Simulation summary

Task: estimate the r²SCAN+rVV10 result for Cs₂Er₂HfTe₆ in C2/m, no. 12.
Answer: b-axis electron effective mass 0.31 m₀, conduction-band effective mass 2° off the bc-plane normal 0.67 m₀ and m_e* (2° from [001]) 1.6 m₀

Q: What does HSE06 with spin–orbit coupling give for valence-band holes in Ba₃P₄ in Fdd2, no. 43?
A: The thermopower S with 1e+18 carriers/cm³ at 600 K is 632 uV/K, the thermopower S with 1e+19 carriers/cm³ at 600 K is 436 uV/K, the thermopower S with 1e+20 carriers/cm³ at 600 K is 255 uV/K and the thermopower S with 1e+21 carriers/cm³ at 600 K is 122 uV/K.

Q: What does r²SCAN with spin–orbit coupling give for α-PtO₂ in P3̄m1, no. 164?
A: The thermoelectric power of the undoped crystal parallel to the a axis at 900 K is -360 uV/K and the Seebeck coefficient S_c of the undoped material at 900 K is -792 uV/K.

Task: estimate the r2SCAN result for Zr₂NbCu in P4/mmm, no. 123.
Answer: R(450 nm) 53 %, R(550 nm) 55 %, R(633 nm) 60 % and R(650 nm) 61 %

Q: What does r²SCAN+U give for Sr₁₀CuFe₄O₂₀ in I4/m, no. 87?
A: The magnetization is 0.33 T and the spin polarization at the Fermi level is 100 %.

Q: What does r2SCAN give for Zr₃GeO₈ in I4̄2m, no. 121 ((110)-plane biaxial strain: +1%)?
A: The minimum optical phonon frequency ω_min at the Γ point (imaginary modes negative) is 123.0 cm^-1, the mean high-frequency relative permittivity is 4.784 and the n_avg (long-wavelength limit, mean over directions) is 2.187.

Q: What does r²SCAN+U give for MgFeSn₂O₆ in P1, no. 1?
A: The hole effective mass at 21° from the b axis is 29 m₀.

Q: What does r²SCAN with spin–orbit coupling give for valence-band holes in PbTa₂V₂O₁₁ in R3̄m, no. 166?
A: The thermopower S with 1e+18 carriers/cm³ at 300 K is 636 uV/K, the thermopower S with 1e+19 carriers/cm³ at 300 K is 438 uV/K, the thermopower S with 1e+20 carriers/cm³ at 300 K is 246 uV/K and the thermopower S with 1e+21 carriers/cm³ at 300 K is 123 uV/K.

Q: What does r2SCAN give for CsNpO₄ in P4/mmm, no. 123?
A: The valence-band separation E_v1 − E_v2 is 0.22 eV.

Q: What does r2SCAN give for Hf₆IrTe₂ in P6̄2m, no. 189?
A: The unscreened intraband plasma energy is 3.51 eV, the minimum unscreened plasma energy over polarizations is 1.77 eV, the lowest plasmon frequency is 19.11 eV, the plasmonic quality factor −ε_1/ε_2 at 633 nm is 0.05, the solar absorptance α_s (opaque) is 43 % and the visible light transmittance of a 10 nm film is 21 %.

Task: estimate the r²SCAN with hybrid band edges result for amorphous AlGaO3 on GaN (remark: a learned potential made the glass; this method failed a lab check: barrier for electrons).
Answer: electron tunneling barrier 1.22 eV

Task: estimate the r²SCAN+rVV10 result for Ga₂GeTe₄ in I4̄2m, no. 121.
Answer: mean net atomic charge of Ga from Bader analysis 0.69 e, mean net atomic charge of Ge from Bader analysis 0.41 e and mean net atomic charge of Te from Bader analysis -0.45 e

Q: What does r2SCAN give for Tm₃PbC in Pm3̄m, no. 221?
A: The g(E_F) is 0.43 per eV per atom.

Task: estimate the HSE06 result for Li₂SnF₆ in P4₂/mnm, no. 136.
Answer: computed E_g^dir 7.72 eV, computed E_g^SOC 7.72 eV and computed minimum vertical band gap in the presence of SOC 7.72 eV

Q: What does r2SCAN give for amorphous Ta92Zr8 oxide (remark: a learned potential made the glass)?
A: The ε(0) is 19.132.

Task: estimate the r2SCAN result for ZrRuB₄ in Cmmm, no. 65.
Answer: average atomic basin volume of zirconium from Bader analysis 11.8 Å³, average atomic basin volume of ruthenium from Bader analysis 13.4 Å³ and average atomic basin volume of boron from Bader analysis 8.0 Å³

Task: estimate the r2SCAN result for Sc₈AsP₃Te₄ in R3̄m, no. 166.
Answer: average interband ε₂ between 800 and 2500 nm 4.1

Q: What does PBEsol give for Mg₂Zn₃SSe₄ in R3m, no. 160 ((101̄0)-plane biaxial strain: +1.5%)?
A: The direction-averaged hole mass m_h (harmonic mean) is 0.342 m₀, the strain-induced change in total energy is 3.023 meV atom⁻¹ and the average in-plane stress (tensile positive) is 1.448 GPa.

Q: What does mBEEF give for In in I4/mmm, no. 139?
A: The computed band gap is 0.00 eV.
As measured, In (I4/mmm) has a band gap of 0 eV (a metal, no gap).

Task: estimate the r2SCAN result for CsTeF₅ in Pnma, no. 62.
Answer: Te–F nearest-neighbor distance 1.90 Å and Cs–F nearest-neighbor distance 3.07 Å

Task: estimate the r2SCAN result for HfNi₄Pt in F4̄3m, no. 216 (remark: metallic, and in good metals electrons carry most of the heat).
Answer: Pugh ratio (K/G) 2.08, P-wave velocity V_P 5.25 km/s, shear wave velocity 2.84 km/s, average speed of sound 3.17 km/s, Debye temperature θ_D 406 K and theoretical minimum κ_L 1.1 W m⁻¹ K⁻¹

Q: What does r²SCAN with HSE06 band edges give for O at the P position in CaCuP in P6₃/mmc, no. 194 (in the growth regime where the defect forms most readily)?
A: The ΔE_f(q = +1) with the Fermi energy at the VBM is 3.71 eV, the ΔE_f(q = 0) with the Fermi energy at the VBM is 3.70 eV and the ΔE_f(q = -1) with the Fermi energy at the VBM is 3.96 eV.

Task: estimate the LDA result for BaZnHgGa₂ in Imm2, no. 44.
Answer: near-Fermi-level density of states (DOS, window half-width ≈ 0.2 eV) 0.386 states/eV per atom

Task: estimate the r2SCAN result for Ti(SO₄)₂ in R3, no. 146.
Answer: bulk modulus B 47 GPa